Computed values

With r2SCAN+rVV10, we obtain for CsBaCuBr₄ (P2₁/m) a mean Bader atomic volume of cesium of 39.0 Å^3, a mean Bader atomic volume of barium of 27.1 Å^3, a mean Bader atomic volume of copper of 14.9 Å^3 and a mean Bader atomic volume of bromine of 37.4 Å^3.

With r2SCAN, we obtain for Ba₂IrCuCd₄ (Amm2) a density of states within about 0.2 eV of the Fermi energy of 0.503 states/eV per atom.

With PBEsol, we obtain for KLiMgO₂ (C2/m) an elastic-constant Debye temperature T_D of 479.1 K.

Calculations on strontium arsenide (P-3m1) with N12 yield a m_e* of 0.39 m0.

Calculations on ordered Sc₀.₄Ga₀.₄Al₀.₂N (R3m) with r2SCAN yield a reciprocal of the direction-averaged inverse hole effective mass of 0.740 m0.

Calculations on SrMg₂Sb₂(10-11) grown on CaTiO₃(001) with r2SCAN+rVV10 with HSE06 band edges yield a valence band discontinuity ΔE_v (positive if higher in SrMg₂Sb₂) of 3.79 eV and a conduction band discontinuity ΔE_c (positive if higher in SrMg₂Sb₂) of 1.16 eV.

With HSE06, we obtain for a substitutional C impurity at the O site complexed with a substitutional Ti impurity at the Hf site (C_O–Ti_Hf) in baddeleyite-type hafnium dioxide an E_bind (energy cost of separating the pair) for Fermi energy at mid-gap of 1.64 eV and an E_bind (energy cost of separating the pair) for neutral pair from neutral constituents of 1.08 eV.

Calculations on GdPd₂Ge₂ (I4/mmm) with r2SCAN yield a bare Drude plasma energy of 4.85 eV, a minimum principal-axis bare plasma energy ħω_p,min of 3.89 eV, a lowest plasmon frequency of 15.42 eV, a plasmonic figure of merit −ε′/ε″ at 633 nm of 0.41, a solar-weighted absorptance of an optically thick sample of 42 % and a luminous transmittance of a 10 nm thick film of 44 %.

With HSE06, we obtain for BaHgPaBr₆ (P-31c) a calculated E_g (direct) of 2.86 eV.

Calculations on TlFeSe₂ (C2/m) with HSE06 yield a high-frequency relative permittivity of 8.47, an index of refraction (n) of 2.91, a Δn of 0.335, a below-gap reflectance of 0.239 and an optical polarizability of 17.7 Å³ per formula unit.

Calculations on GaSiSbTe (P-6m2) with vdW-DF3-opt2 yield a formation enthalpy of -0.07 eV atom⁻¹.

Calculations on Mn₄TiS₈ (R-3m) with r2SCAN yield a bare plasma frequency ω_pl of 1.78 eV, a v_F,rms of 2.28 ×10⁵ m/s, a figure of merit ρ_0λ of 39.4 ×10⁻¹⁶ Ω m², a minimum plasma energy ħω_p of 1.75 eV, a ħω_p (max) of 1.79 eV and a resistivity–mean free path product along the best axis of 35.4 ×10⁻¹⁶ Ω m².

Calculations on B on S's site in CuBS2 (I-42d) with r2SCAN with HSE06 band edges yield an unpaired electron number in the q = 0 state of 1, an unpaired electron number in the q = -1 state of 0.00 and an unpaired electron number in the q = -3 state of 0.00.

With r2SCAN+rVV10, we obtain for tantalum triselenide (P2₁/m) a highest lattice vibrational frequency of 292 cm⁻¹, a ⟨ω_ph⟩ of 161 cm⁻¹, a Debye temperature from the mean phonon frequency of 308 K, a max. phononic bandgap width of 0 cm⁻¹, a ZPVE of 29.9 meV per atom and a heat capacity per unit mass at constant volume and 298 K of 0.226 J/g·K.

Calculations on Tl₄Y₃US₈ (R-3m) with r2SCAN+rVV10 yield an in-plane (ab) hole effective mass of 2.2 m0 and a hole eff. mass (c direction) of 6.0 m0.

Calculations on LaSeS (P2₁/c) with r2SCAN+rVV10 yield a density ρ of 5.70 g/cm3, a ΔE vs. competing phases of -17 meV per atom, an E_coh of 5.47 eV atom⁻¹ and a density of states at the Fermi level of 0.02 per eV per atom.

Experiment gives unstrained Cu2ZnSnS4 (I-4) a volume of 20.02 Å³/atom (293 K, diffraction). Calculations on copper zinc tin sulfide (P-42m) (-1.2% biaxial strain in the (001) plane) with PET-OMAD-S (machine-learned potential) yield an average volume per atom of 19.2 A^3/atom.

Calculations on Nd₄N₂S₃ (C2/m) with r2SCAN (remark: 4f levels left out) yield an energy above the convex hull of 0.0 meV per atom and a density ρ of 5.40 g/cm3.

With HSE06, we obtain for TaNiSi₂ (Cmcm) a formation enthalpy of -0.35 eV atom⁻¹.

With r2SCAN, we obtain for Ba3LaB24 (P4/mmm) (remark: metallic, and in good metals electrons carry most of the heat) a Pugh's ductility index (B/G) of 1.12, a longitudinal speed of sound of 8.84 km s⁻¹, a shear-wave speed c_s of 5.64 km s⁻¹, a Debye-averaged speed of sound of 6.20 km s⁻¹, a T_Debye of 834 K and a theoretical minimum κ_L of 2.3 W/m·K.

With r2SCAN with HSE06 band edges, we obtain for interstitial O in Sc6WO12 (R-3) a zero-phonon line for electron capture in charge state +1 of 3.53 eV, a Franck-Condon shift d_FC for capture of an electron by a center of charge +1 of 0.98 eV, an average vibrational quantum for electron capture by a centre of charge +1 of 63 meV, a lower-bound estimate of the Huang–Rhys parameter S for electron trapping in charge state +1 of 15.5, a classical barrier for nonradiative electron capture in the +1 charge state of 1.67 eV and a vertical emission energy for radiative electron capture by the +1 state of 2.56 eV.

With r2SCAN, we obtain for Ca2Ni4AlGe3 (P-4m2) an absolute value of the nuclear quadrupole coupling constant of aluminum of 5.47 MHz and a highest pure quadrupole resonance frequency of aluminum of 1.64 MHz.

With r2SCAN, we obtain for VNiPt₂ (Pmmn) a bare plasma frequency ω_pl of 3.57 eV, a v_F,rms of 3.30 ×10⁵ m/s, a figure of merit ρ_0λ of 13.8 ×10⁻¹⁶ Ω m², a minimum plasma energy ħω_p of 2.66 eV, a ħω_p (max) of 4.24 eV and a resistivity–mean free path product along the best axis of 9.79 ×10⁻¹⁶ Ω m².

With r2SCAN, we obtain for Ni₆CuZn₅ (Immm) a C_abs/V of a small sphere in water (400–700 nm) of 24 μm²/μm³ and a C_abs/V of a small sphere in water (700–1350 nm) of 5.0 μm²/μm³.

With HSE06, we obtain for NaAgBe₂F₆ (C2/c) a calculated E_g (direct) of 5.32 eV and a calculated electronic band gap E_g with SOC included of 5.25 eV.

Calculations on Hg₂Ga₂Br₇ (Cm) with r2SCAN+rVV10 yield an avg. Bader charge (Hg) of 0.31 e, an avg. Bader charge (Ga) of 1.38 e and an avg. Bader charge (Br) of -0.48 e.

Calculations on P63/mmc CrSb(0001) on P42/nmc HfO2(101) with r2SCAN+rVV10 with HSE06 band edges (remark: this method failed a lab check: a barrier's change between two metals on one substrate) yield an n-type Schottky barrier of 0.95 eV and a p-type Schottky barrier of 5.36 eV.

With PET-OMat-S (machine-learned potential), we obtain for Rb₃TaTe₄ (I-43m) a lowest zone-centre optic mode frequency (negative when imaginary) of 35.31 cm⁻¹.

Calculations on Ti4C2GeSn (P-6m2) with PBEsol yield a lowest zone-centre optic mode frequency (negative when imaginary) of 80.47 cm⁻¹, a ρ_ab (phonon-limited, 300 K) of 14.15 μΩ-cm, a phonon-limited resistivity along the c axis at 300 K of 46.93 μΩ-cm, an EPC constant λ of 0.304 and a mean free path l_e of conduction electrons at 300 K of 8.681 nm.

Calculations on MnPd4PtAs (P4/mmm) with r2SCAN yield a number of 4s electrons per arsenic atom in filled states of 1.6, an E_F-referenced center of mass of the occupied As 4s partial DOS of -12.22 eV, a number of 4p electrons per arsenic atom in filled states of 3.4 and an E_F-referenced center of mass of the occupied As 4p partial DOS of -4.88 eV.

Calculations on TaAuAl (P4/nmm) with r2SCAN yield an absolute value of the nuclear quadrupole coupling constant of aluminum of 3.49 MHz and a highest pure quadrupole resonance frequency of aluminum of 1.05 MHz.

With r2SCAN, we obtain for K₃B₆O₁₀Br (R3m) a n (E ⊥ c) of 1.594 and a n_c of 1.548.